Calculated properties

Calculations on B2 RhY [#221] with optB88-vdW yield a theoretical energy band gap of 0.00 eV.

With HSE06 hybrid DFT, we obtain for orthorhombic lutetium oxyiodide (LuOI) [#59] a theoretical energy band gap of 4.31 eV.

Calculations on the (1 1 1) cubic H₆Mg₂Os surface [#225] (3.8 Å slab) with HSE06@PBE yield a theoretical energy band gap of 5.06 eV.

With r2SCAN meta-GGA, we obtain for FeTiTe [F-43m] a theoretical energy band gap of 1.28 eV.

With r2SCAN meta-GGA, we obtain for tetragonal Al₂Re₄Ru [#139] a theoretical energy band gap of 0.00 eV.

Calculations on rhombohedral CsInO [#160] with HSE06 hybrid DFT yield a theoretical energy band gap of 1.43 eV.

Calculations on trigonal HInSiSr [#156] with r2SCANh yield a theoretical energy band gap of 1.12 eV.

With WC, we obtain for the (1 0 0) tetragonal AsBaNi₂P surface [#107] (7.9 Å slab) a theoretical energy band gap of 0.00 eV.

Calculations on orthorhombic GeNi₄Si₃ [#38] (+1.5% (001) biaxial strain) with WC yield a theoretical energy band gap of 0.00 eV.

Calculations on a (0 1 0)-oriented surface of orthorhombic calcium orthoplumbate (Ca₂PbO₄) [#55] (5.0 Å slab) with HSE06@PBE yield a theoretical energy band gap of 3.03 eV. When bulk Ca2PbO4 (orthorhombic, Pbam) is measured, the band gap is 2.94 eV (powder).

With GW (G₀W₀@r2SCAN), we obtain for orthorhombic sodium cyanate (NaOCN) [#31] (start: r²SCAN) a theoretical energy band gap of 8.54 eV.

With PBE0, we obtain for BeP2O6 [Ibam] a theoretical energy band gap of 8.48 eV.

Calculations on orthorhombic Au₃PS₄ [#31] (cell parameters taken from Ag₃PS₄) with HSE06 hybrid DFT yield a theoretical energy band gap of 1.60 eV.

Calculations on B2AsSb [P-4m2] (at 12 GPa) with PBE0 yield a theoretical energy band gap of 2.01 eV.

With HSE06 hybrid DFT, we obtain for trigonal Au₃Bi₂CsNa₂ [#164] a theoretical energy band gap of 0.36 eV.

Calculations on tetragonal GeMg₃Se₄ [#139] with HSE06 hybrid DFT yield a theoretical energy band gap of 0.82 eV.

With DD-r2SCANH with spin-orbit coupling, we obtain for rhombohedral sodium yttrium oxide (NaYO₂) [#166] a theoretical energy band gap of 7.60 eV.

With HSE06@PBE, we obtain for InGaP2 [P3m1] (+4.5% biaxial strain in the (0001) plane, other dimensions held) a theoretical energy band gap of 0.88 eV. When InGaP2 (phase not stated) is measured, the band gap is 1.83 eV (p-type layer in tandem cell).

With DFT (PBE), we obtain for rhombohedral MgO₂Zn [#160] (uniaxial strain ∥ [112̄0]: +2.25%) a theoretical energy band gap of 1.66 eV. Experimentally, MgO2Zn (alloy, P63mc) has a band gap of 4.5 eV (film).

Calculations on rhombohedral Bi₂Ge₃Te₆ [#160] (+1.6% (0001) biaxial strain) with rev-vdW-DF2 yield a theoretical energy band gap of 0.00 eV. Measurements on unstrained Bi2Ge3Te6 (R-3m) find a band gap of 0.24 eV (0 K, intrinsic conductivity against temperature).

Calculations on triclinic AgCr₂Li₃O₈ [#2] with HSE06 hybrid DFT yield a theoretical energy band gap of 2.57 eV.

Calculations on AgHg2Xe2I5 [P1] with r2SCAN+D4 yield a theoretical energy band gap of 1.73 eV.

With DFT (PBE), we obtain for hexagonal AgSn [#187] (cell parameters taken from AgAl) a theoretical energy band gap of 0.00 eV.

Calculations on cubic CrRh₃ [#221] with DFT-LDA yield a theoretical energy band gap of 0.00 eV.

Calculations on cubic C₄Nb₃Zr [#221] with DFT-LDA yield a theoretical energy band gap of 0.00 eV.

Calculations on B1 rubidium iodide with r2SCAN+rVV10 yield a theoretical energy band gap of 4.43 eV. Measurements on it find a band gap of 6.1 eV (rocksalt).

With B3PW91, we obtain for rock-salt BaTe [Fm-3m] a theoretical energy band gap of 2.44 eV.

With r2SCAN meta-GGA, we obtain for the (100) surface of In4GaTe5 [C2/m] (12.4 Å film) a theoretical energy band gap of 0.00 eV.

Calculations on orthorhombic AgBiBr₂S [#63] with HSE06 hybrid DFT yield a theoretical energy band gap of 1.32 eV.

With HSE06@PBE, we obtain for a 2D form of tungsten diselenide (WSe₂) (cell parameters taken from WS₂) a theoretical energy band gap of 1.98 eV.

Calculations on Na2TeI6 [R-3] with G0W0 with spin-orbit coupling yield a theoretical energy band gap of 2.77 eV.

Calculations on monoclinic InKLu₂Te₄ [#12] with HSEsol yield a theoretical energy band gap of 1.49 eV.